Computed values

Calculations on WO3 (Ima2) with DFT (r2SCAN) yield an enthalpy of formation of -2.31 eV per atom. In the lab, WO3 (P21/c) shows a formation enthalpy of -842.9 kJ/mol.
With DFT-PBEsol, we obtain for ScGa2AlN4 (#115) a crystal density of 4.694 g/cm^3, an average nearest-neighbor distance of 1.955 Å, an a-axis length of 3.224 Å, a lattice parameter c of 9.101 Å and a mean Sc-site bond distance (CN = 4) of 2.062 Å.
Calculations on Li4HgP2 (#160) with a learned potential, at 300 K with vibrations, on a structure that the potential relaxed and DFT didn't yield a mean atomic volume at T = 300 K from a machine-learned force field with lattice vibrations of 15.67 Å3/atom.
Calculations on LaB3O6 (#15) with r²SCAN+rVV10, harmonic yield a minimum optical phonon frequency at q = 0 (r2SCAN, imaginary given as negative) of 109 cm-1, an ω_max(Γ) (r2SCAN, no LO-TO splitting) of 1424 cm-1, a DFT (r2SCAN) frequency of the lowest-lying period-doubling lattice mode (imaginary taken as negative) of 58 cm-1, a largest imaginary phonon frequency (r2SCAN, given as negative, 0 if none) of 0 cm-1, a max. phonon freq. (r2SCAN) of 1559 cm-1 and an avg. phonon freq. (DFT, r2SCAN) of 597 cm-1.
Calculations on BiScO4 (#65) (temperature: 300) with DFT (r2SCAN) yield a 4-phonon to total scattering rate ratio for heat-carrying modes (phonon BTE, r2SCAN, 300 K) of 4 % and a MFP below which phonons contribute 50% of κ_lat at 300 K (r²SCAN, BTE) of 55.5 nm.
With r²SCAN+U, we obtain for PbNi2F6 (#136) a computed smallest direct gap of 4.49 eV.
With r²SCAN+rVV10, we obtain for CuZnPS4 (#82) a crystal density of 3.50 g/cm^3, an energy relative to competing phases of -16 meV per atom and an atomisation energy per atom of 3.61 eV per atom.
With DFT-PBEsol, we obtain for Cu3Au-type HfIr3 (+2.4% biaxial strain in the (001) plane) a minimum optical phonon frequency ω_min at the Γ point (imaginary modes negative) of 121.7 cm-1, a phonon-limited basal-plane resistivity at 300 K of 11.41 μΩ cm, a phonon-limited electrical resistivity ρc at 300 K of 10.72 μΩ cm, an electron-phonon mass enhancement parameter λ of 0.365 and a conduction-electron mean free path at 300 K of 8.979 nm.
Calculations on CdInPS (#31) with a calculation of effective masses (r²SCAN on HSE06's structure, without spin-orbit coupling) (remark: or more) yield a highest hole effective mass in any crystal direction of 50 m_0.
With DFT (r2SCAN), we obtain for antifluorite Li2O a volume per atom of 8.0 Å3/atom. Experimentally, Li2O (Fm-3m) has a volume of 8.22 Å³/atom (diffraction).
With r²SCAN+rVV10, we obtain for Rb4PdBr2 (#122) a crystal density of 3.89 g/cm^3, an energy relative to competing phases of 65 meV per atom and an atomisation energy per atom of 2.60 eV per atom.
With DFT (r2SCAN), we obtain for InAlS2 (#15) an electron density-of-states effective mass of 0.31 m_0, a m*e along the lightest axis of 0.10 m_0, a maximum directional electron effective mass of 0.63 m_0, a CB to CB+1 separation ΔE at the CBM k-point of 2.75 eV, a hole DOS mass of 1.97 m_0 and a minimum eigenvalue of the hole effective-mass tensor of 0.23 m_0.